Simulation summary

With r²SCAN, we obtain for Zr5Ni4Al [P4/m] a phonon energy below which half of the resistivity at 77 K lies of 12 meV.
Calculations on Tl4Nb2S11 [P-1] (at the r2SCAN+rVV10 geometry) with HISS yield a calculated least direct gap of 2.20 eV.
Calculations on BaNiCl6 [R-3m] (at a pressure of 4 GPa) with M06-SX yield a calculated band gap of 1.30 eV.
Calculations on the MgSi23(100) surface [Pm-3n] (terminated by Mg (out of MgSi6), with 2 Si beneath) with r²SCAN yield a work function of 4.12 eV.
Calculations on Sc6FeCo [I4/mmm] with r²SCAN yield a colour CIELAB (L*) of 73, a colour CIELAB (a*) of -1, a colour CIELAB (b*) of -3 and a colour CIELAB (C*) of 4.
Calculations on Rb3CoRh2S6 [C2/m] with r²SCAN yield a calculated least direct gap of 1.43 eV.
With r²SCANh, we obtain for Ba24Ge7SiO40 [I-4m2] a net moment of 0.00 μB/atom.
Calculations on Mg_Sc in BiScO4 [Cmmm] with r²SCAN with HSE06 band edges (remark: further charges may be stable) yield a zero phonon line (electron capture at charge 0) of 1.26 eV, a relaxation energy (electron capture at charge 0) of 0.76 eV, a mean phonon energy (electron capture at charge 0) of 49 meV, a lower bound on the Huang Rhys factor (electron capture at charge 0) of 15.5 and a classical barrier to nonradiative capture (electron capture at charge 0) of 0.08 eV.
With r²SCAN, we obtain for Sr2ZnGa3 [Cm] an electrons per atom (filled shells, Zn 3d) of 10, a band centre from the Fermi level (filled shells, Zn 3d) of -7.23 eV, an electrons per atom (filled shells, Ga 4s) of 1.3, a band centre from the Fermi level (filled shells, Ga 4s) of -6.12 eV, an electrons per atom (filled shells, Ga 4p) of 2.7 and a band centre from the Fermi level (filled shells, Ga 4p) of -2.12 eV.
With r²SCAN+rVV10, we obtain for KVO3 [Pbcm] a volume of 15.2 Å³/atom. Experimentally, it has a volume of 15.87 Å³/atom (diffraction).
Calculations on LiZrPdGa [F-43m] with TPSS yield a hole mass (harmonic mean over directions) of 0.700 m_e.
Calculations on Sr2Ag2In [C2/c] with PET-OMat-S (machine-learned potential) yield a volume of 29.3 Å³/atom.
With r²SCAN+rVV10 shifted to the HSE06 gap, we obtain for C13H7ClN2O2 [P-1] an onset of direct absorption at 1 per μm of 3.62 eV, a calculated onset above band gap of 0.16 eV, an onset of direct absorption at 10 per μm of 4.21 eV, a direct absorption at 589 nm of 0.00 per μm and an efficiency of an ideal solar cell 0.5 μm thick by direct absorption of 0.9 %.
With r²SCAN with HSE06 band edges, we obtain for Mg_La in La4Al2O9 [P21/c] (Wyckoff position 4e at (0.47, 0.58, 0.19)) a unpaired electrons (charge +2) of 1, a unpaired electrons (charge +1) of 0.00, a unpaired electrons (charge 0) of 1 and a unpaired electrons (charge -1) of 0.00.
Calculations on BaSrCuSi3 [Fmmm] with r²SCAN yield a colour CIELAB (L*) of 69, a colour CIELAB (a*) of -4, a colour CIELAB (b*) of -2 and a colour CIELAB (C*) of 4.
With r²SCAN, we obtain for CaCuZn3 [Cmcm] a permittivity at 633 nm (ε1) of -21 and a permittivity at 633 nm (ε2) of 12.
With r²SCAN+rVV10, we obtain for Rh(111) on B4C(010) a shortest distance across of 1.99 Å.
With r²SCAN, we obtain for ordered ZnGa0.5Al1.5 [P63/mmc] a mean Bader charge (Zn) of -0.44 e, a mean Bader charge (Ga) of -0.45 e and a mean Bader charge (Al) of 0.44 e.
With r²SCAN, we obtain for ScHf2Rh3 [P4/mmm] an electrons per atom (filled shells, Sc 3d) of 1.7, a band centre from the Fermi level (filled shells, Sc 3d) of -2.79 eV, an electrons per atom (filled shells, Hf 5d) of 2.8, a band centre from the Fermi level (filled shells, Hf 5d) of -3.39 eV, an electrons per atom (filled shells, Rh 4d) of 8.3 and a band centre from the Fermi level (filled shells, Rh 4d) of -3.35 eV.
With r²SCAN with spin–orbit coupling, we obtain for holes in SrBi2O6 [P63/mcm] a highest power factor over relaxation time (300 K) of 13 ×10¹⁰ W/(m K² s) and a highest power factor over relaxation time (900 K) of 34 ×10¹⁰ W/(m K² s).
Calculations on Nb3Ru [P4/mmm] with AM05 yield a calculated band gap of 0.00 eV.
Calculations on Cr3RhN [Pm-3m] with r²SCAN yield a colour CIELAB (L*) of 80, a colour CIELAB (a*) of 1, a colour CIELAB (b*) of 4 and a colour CIELAB (C*) of 4.
With SOGGA11, we obtain for Ga3AlN3As [Pm] a volume of 13.5 Å³/atom.
Calculations on cubic NbN(100) on CuScO2(10-10) with r²SCAN+rVV10 yield a shortest distance across of 2.06 Å and an interface dipole of -0.620 eV.
With SevenNet-0 (machine-learned potential), we obtain for La3Al3TlSn2 [Cm] an elastic Debye temperature of 163.8 K.
Calculations on MgPdAg [P63/mmc] with r²SCAN yield a mean Bader basin volume (Mg) of 5.7 Å³, a mean Bader basin volume (Pd) of 23.8 Å³ and a mean Bader basin volume (Ag) of 19.9 Å³.
Calculations on In4GeSe4 [Pa-3] with r²SCAN+rVV10 yield an elastic constant (C11) of 47.2 GPa, an elastic constant (C12) of 26.3 GPa and an elastic constant (C44) of 22.9 GPa.
Calculations on a PtSe2(0001)/Ag3AsS4(010) Schottky contact with r²SCAN+rVV10 with HSE06 band edges (remark: this method failed a lab check: a barrier's change between two metals on one substrate) yield an electron barrier of 0.699 eV and a hole barrier of 0.889 eV.
With r²SCAN, we obtain for ScAuZnIn [F-43m] a permittivity at 633 nm (ε1) of -7.4 and a permittivity at 633 nm (ε2) of 21.
With r²SCAN+rVV10, we obtain for melt-quenched amorphous SbSe (atomic ratio Sb:Se = 45:55) (remark: a learned potential made the glass) a density of 5.269 g/cm³, a Young's modulus of 18.955 GPa, a mean coordination of 2.570, a mean bond length of 2.669 Å and a formation energy of -0.155 eV/atom.
Calculations on holes in ordered Ba0.75Sr0.25TiO3 [I4mm] with r²SCAN with spin–orbit coupling yield a Seebeck coefficient at 900 K (doping 1e+18 per cm³) of 766 μV/K, a Seebeck coefficient at 900 K (doping 1e+19 per cm³) of 568 μV/K, a Seebeck coefficient at 900 K (doping 1e+20 per cm³) of 370 μV/K and a Seebeck coefficient at 900 K (doping 1e+21 per cm³) of 182 μV/K.
With MS-PBEl, we obtain for LaTiCu2Ga [I-4m2] (in the LaTiIr2Ga lattice) a density of states within about 0.2 eV of the Fermi level of 0.862 states/eV per atom.